Calculated properties

When MnSbF₈ [P1̄] is calculated with r2SCAN+U+rVV10, the maximum local moment m_max is 3.13 Bohr magnetons, the saturation magnetization is 0.00 T and the lowest energy among non-FM spin configurations, referenced to FM is -7 meV per magnetic atom.

When Fe₅Cu₄O₉ [Pm] is calculated with r2SCAN+U, the maximum local moment m_max is 3.99 Bohr magnetons, the saturation magnetization is 0.06 T and the lowest energy among non-FM spin configurations, referenced to FM is -25 meV per magnetic atom.

We ran DFT-r2SCAN on CuMnMg₂Si₂ [P4/nmm] and found that its maximum local moment m_max is 3.21 Bohr magnetons, its saturation magnetization is 0.00 T, its modulus of the electron spin polarization P(EF) is 0.0 % and its lowest energy among non-FM spin configurations, referenced to FM is -24 meV per magnetic atom.

When Al₂NiZr₅ [I4/mcm] is calculated with r2SCAN+rVV10 (remark: the magnetic order is undecided), the maximum local moment m_max is 0.31 Bohr magnetons, the saturation magnetization is 0.18 T, the modulus of the electron spin polarization P(EF) is 4 % and the lowest energy among non-FM spin configurations, referenced to FM is 2 meV per magnetic atom.

We ran DFT-r2SCAN on Mn3Co6Ge2As [Immm] and found that its maximum local moment m_max is 3.27 Bohr magnetons, its saturation magnetization is 1.34 T, its modulus of the electron spin polarization P(EF) is 97 % and its lowest energy among non-FM spin configurations, referenced to FM is 131 meV per magnetic atom.

We ran r2SCAN+U on LiVO2 [C2/m] and found that its maximum local moment m_max is 1.48 Bohr magnetons, its saturation magnetization is 0.00 T and its lowest energy among non-FM spin configurations, referenced to FM is -56 meV per magnetic atom.

When MnAgTe₂ [I4̄2d] is calculated with DFT-r2SCAN, the maximum local moment m_max is 4.15 Bohr magnetons, the saturation magnetization is 0.38 T, the modulus of the electron spin polarization P(EF) is 100 % and the lowest energy among non-FM spin configurations, referenced to FM is 98 meV per magnetic atom.

We ran r2SCAN+U on CoSr₂Si₂O₇ [C2/c] and found that its maximum local moment m_max is 2.50 Bohr magnetons, its saturation magnetization is 0.00 T and its lowest energy among non-FM spin configurations, referenced to FM is -3 meV per magnetic atom. When CoSr2Si2O7 (P-421m) is measured, the ordered moment is 2.86 μB (single crystal, for Co, 2.3 K, single-crystal neutron diffraction) and the saturation moment per atom is 0.2917 μB (single crystal, in a saturating field, 2 K, high-field magnetization up to 32 T).

We ran r2SCAN+U on PdCoK₂F₆ [P4/mmm] and found that its maximum local moment m_max is 2.59 Bohr magnetons, its saturation magnetization is 0.00 T and its lowest energy among non-FM spin configurations, referenced to FM is -214 meV per magnetic atom.

We ran DFT-r2SCAN on FeMnAs [P6̄2m] and found that its maximum local moment m_max is 3.43 Bohr magnetons, its saturation magnetization is 1.42 T, its modulus of the electron spin polarization P(EF) is 49 % and its lowest energy among non-FM spin configurations, referenced to FM is 27 meV per magnetic atom. Experimentally, FeMnAs (tetragonal, P4/nmm) has an ordered moment of 3.6 μB (for Mn, 290 K).

We ran DFT-r2SCAN on WPdBa₂O₆ [Fm3̄m] and found that its maximum local moment m_max is 1.27 Bohr magnetons, its saturation magnetization is 0.00 T and its lowest energy among non-FM spin configurations, referenced to FM is -98 meV per magnetic atom.

When WO₅P [Pnma] is calculated with DFT-r2SCAN (remark: the magnetic order is undecided), the maximum local moment m_max is 0.43 Bohr magnetons, the saturation magnetization is 0.12 T, the modulus of the electron spin polarization P(EF) is 97 % and the lowest energy among non-FM spin configurations, referenced to FM is 3 meV per magnetic atom.

We ran r2SCAN+U on Cr₅MnO₁₆ [P2₁/c] (remark: the magnetic order is undecided) and found that its maximum local moment m_max is 2.54 Bohr magnetons, its saturation magnetization is 0.04 T and its lowest energy among non-FM spin configurations, referenced to FM is -5 meV per magnetic atom.

We ran r2SCAN+rVV10 on LaI2 [P63/mmc] and found that its maximum local moment m_max is 0.37 Bohr magnetons, its saturation magnetization is 0.00 T and its lowest energy among non-FM spin configurations, referenced to FM is -2 meV per magnetic atom.

We ran r2SCAN+U on AlFe₃Li₄O₈ [R3̄m] and found that its maximum local moment m_max is 3.99 Bohr magnetons, its saturation magnetization is 0.00 T and its lowest energy among non-FM spin configurations, referenced to FM is -3 meV per magnetic atom.

We ran r2SCAN+U on Ni₄Na₃O₈ [P1] (remark: the magnetic order is undecided) and found that its maximum local moment m_max is 0.98 Bohr magnetons, its saturation magnetization is 0.00 T and its lowest energy among non-FM spin configurations, referenced to FM is -3 meV per magnetic atom.

We ran DFT-PBE on V₅NiN₄ [P6̄m2] and found that its maximum local moment m_max is 0.25 Bohr magnetons, its saturation magnetization is 0.11 T, its modulus of the electron spin polarization P(EF) is 7 % and its lowest energy among non-FM spin configurations, referenced to FM is 0.0 meV per magnetic atom.

When MnNiBi₂O₆ [R3̄] is calculated with r2SCAN+U, the maximum local moment m_max is 2.80 Bohr magnetons, the saturation magnetization is 0.49 T and the lowest energy among non-FM spin configurations, referenced to FM is 30 meV per magnetic atom. When MnNiBi2O6 (monoclinic double perovskite, C2) is measured, the saturation moment per atom is 0.41 μB (ceramic, 5 K, magnetic hysteresis loop).

When MnBaPF [P4/nmm] is calculated with r2SCAN+rVV10, the maximum local moment m_max is 3.82 Bohr magnetons, the saturation magnetization is 0.00 T and the lowest energy among non-FM spin configurations, referenced to FM is -515 meV per magnetic atom.

We ran DFT-r2SCAN on Na2MnH2O [Cc] and found that its maximum local moment m_max is 3.51 Bohr magnetons, its saturation magnetization is 0.00 T and its lowest energy among non-FM spin configurations, referenced to FM is -234.1 meV per magnetic atom.

When Al₅CrMoLi [P4/mmm] is calculated with DFT-r2SCAN, the maximum local moment m_max is 2.87 Bohr magnetons, the saturation magnetization is 0.00 T, the modulus of the electron spin polarization P(EF) is 0.0 % and the lowest energy among non-FM spin configurations, referenced to FM is -24.2 meV per magnetic atom.

We ran DFT-r2SCAN on Cu₂NpGe₂ [I4/mmm] and found that its maximum local moment m_max is 3.76 Bohr magnetons, its saturation magnetization is 0.00 T, its modulus of the electron spin polarization P(EF) is 0.0 % and its lowest energy among non-FM spin configurations, referenced to FM is -149 meV per magnetic atom. Experiment gives it an ordered moment of 1.2 μB (ThCr2Si2 type, for Np).

We ran r2SCAN+rVV10 on CoCs₄S₂I₂ [Immm] and found that its maximum local moment m_max is 2.07 Bohr magnetons, its saturation magnetization is 0.00 T and its lowest energy among non-FM spin configurations, referenced to FM is -114 meV per magnetic atom.

When CdHgLa [P6/mmm] is calculated with DFT-r2SCAN, the maximum local moment m_max is 0.11 Bohr magnetons, the saturation magnetization is 0.03 T, the modulus of the electron spin polarization P(EF) is 20 % and the lowest energy among non-FM spin configurations, referenced to FM is 3 meV per magnetic atom.